{"compound": "Ca-La-Ir compound Ca3LaIr", "space_group": "C2/m, no. 12", "method": "DFT-r2SCAN", "colour CIELAB (L*)": 74, "colour CIELAB (a*)": 5, "colour CIELAB (b*)": 14, "colour CIELAB (C*)": 15}
{"compound": "iron iridium bromide (FeIrBr6)", "space_group": "P-31c, no. 163", "method": "r2SCAN+U+rVV10", "electrons per atom (filled shells, Fe 3d)": 5.9, "band centre from the valence band top (filled shells, Fe 3d) [eV]": -6.51, "electrons per atom (filled shells, Ir 5d)": 7.6, "band centre from the valence band top (filled shells, Ir 5d) [eV]": -2.20, "electrons per atom (filled shells, Br 4p)": 5.3, "band centre from the valence band top (filled shells, Br 4p) [eV]": -2.84}
{"compound": "Ba2HI2F", "space_group": "P-4m2, no. 115", "system": "evaluated at temperature T = 600 K", "method": "r2SCAN+rVV10", "median free path (heat carriers) [nm]": 5.9, "median speed (heat carriers) [km/s]": 1.6, "median lifetime (heat carriers) [ps]": 3.5}
{"compound": "Sc-Fe-Cu compound Sc2FeCu", "space_group": "Fm-3m, no. 225", "method": "DFT-r2SCAN", "energy of formation [eV per atom]": -0.05}
{"compound": "Ba-Pt compound Ba2Pt3", "space_group": "Cmce, no. 64", "method": "DFT-r2SCAN", "electrons per atom (filled shells, Ba 5p)": 6.0, "band centre from the Fermi level (filled shells, Ba 5p) [eV]": -13.91, "electrons per atom (filled shells, Pt 5d)": 9.3, "band centre from the Fermi level (filled shells, Pt 5d) [eV]": -3.00}
{"compound": "bismuth nickel oxide (Bi2NiO6)", "space_group": "P4_2/mnm, no. 136", "system": "temperature: 300, mass of: Ni, mass: 209.0", "method": "Boltzmann equation in r2SCAN+U, with Ni's mass set to 209", "remark": "without scattering by spins", "lattice thermal conductivity along b at 300 K by the Boltzmann equation in r2SCAN+U, with one element's mass changed [W/(m K)]": 11.54, "lattice thermal conductivity along c at 300 K by the Boltzmann equation in r2SCAN+U, with one element's mass changed [W/(m K)]": 12.21}
{"compound": "C8H10", "space_group": "P2_1/c, no. 14", "method": "r2SCAN+rVV10 shifted to the HSE06 gap", "onset of direct absorption at 1 per μm [eV]": 5.27, "computed onset above band gap [eV]": 0.03, "onset of direct absorption at 10 per μm [eV]": 5.35, "direct absorption at 589 nm [per μm]": 0.00, "efficiency of an ideal solar cell 0.5 μm thick by direct absorption [%]": 0.0}
{"compound": "Ba4BiAsO", "space_group": "I4mm, no. 107", "system": "conduction electrons", "method": "HSE06 with spin–orbit coupling", "highest power factor over relaxation time (300 K) [×10¹⁰ W/(m K² s)]": 2.5, "highest power factor over relaxation time (600 K) [×10¹⁰ W/(m K² s)]": 6.7, "highest power factor over relaxation time (900 K) [×10¹⁰ W/(m K² s)]": 16}
{"compound": "NpO(AsO4)", "space_group": "C2/c", "method": "DFT-r2SCAN", "energy of formation [eV per atom]": -2.29}
{"compound": "thallium iridium fluoride (TlIrF6)", "space_group": "R-3m, no. 166", "method": "r2SCAN shifted to the HSE06 gap", "refractive index at 589 nm (across c)": 1.87, "refractive index at 589 nm (along c)": 1.71}
{"compound": "Gd-Ni compound GdNi3", "space_group": "R-3m, no. 166", "system": "(0001) face, a half-occupied layer of Ni termination above Gd", "method": "DFT-r2SCAN", "outer atoms move out from slab middle (Ni) [Å]": -0.23}
{"compound": "Ni-Pt compound NiPt", "space_group": "R-3m, no. 166", "system": "+2.25% (10-10) biaxial strain", "method": "rev-vdW-DF2", "net moment [μB per atom]": 0.48, "experiment": "unstrained Ni0.5Pt0.5 (alloy, Fm-3m): saturation moment per atom 0.22 μB (average moment per atom)"}